## GaAl2N2As (No. 119)
DFT-PBEsol results
remark: without LO-TO splitting
highest Γ-point phonon frequency: 589 cm-1

## face-centered cubic palladium
DFT (r2SCAN) results
mean density of states in a window of roughly ±0.2 eV centred on E_F: 2.058 states/eV per atom
average electron speed at the Fermi level: 2.924 10⁵ m/s
free-carrier plasma energy averaged over all directions: 7.294 eV
mean ρ_0 × λ over crystal directions: 4.486 10⁻¹⁶ Ω m²
measured: plasma energy 6.5 eV (crystalline, Drude fit)

## indium oxide chloride (InOCl) (No. 59), gap: own, wavelength: 2000, thickness: 500
r²SCAN+rVV10 with independent particles and r²SCAN+rVV10's gap, at 2000 nm results
index of refraction at λ = 2000 nm (if hν is below the direct bandgap): 1.92
Δn at 2000 nm (for hν < direct E_g): 0.110

## MoWSe2Te2 (No. 187)
rev-vdW-DF2 results
harmonic average of the effective mass of holes over crystal directions: 0.637 m₀

## zinc-blende boron monophosphide
HSE03 results
theoretical E_g^dir: 4.155 eV
measured: BP (F-43m): smallest direct gap 4.25 eV (film, photo- and electroreflectance)

## BaGaGeH (No. 156)
HSE06@PBE results
theoretical band gap: 0.70 eV

## CsCl-type ruthenium monoaluminide
DFT-PBEsol results
Debye temperature from elastic constants: 533.1 K

## Tl2Se2S (Cmc21)
HSE06 with spin-orbit coupling results
difference between the direct and fundamental band gaps (HSE06+SOC): 0.33 eV
spin–orbit lowering of the HSE06 gap E_g: 0.08 eV

## Cs5KAu4 (No. 87)
DFT-PBE results
formation energy from the elements: -0.19 eV per atom

## TaNbC2 (P4/mmm)
r²SCAN+SOC results
mean density of states in a window of roughly ±0.2 eV centred on E_F: 0.325 states/eV per atom
average electron speed at the Fermi level: 8.916 10⁵ m/s

## Cd4SSe2Te (Pmm2), -1% uniaxial strain along [010]
optB88-vdW results
strain energy per atom: 0.357 meV per atom
uniaxial stress (tension positive): -0.386 GPa

## LaThTaO6 (No. 9)
DFT (r2SCAN) results
theoretical density: 8.44 g/cc
E_hull (compound itself excluded from the hull): 29 meV per atom
cohesive energy: 7.59 eV per atom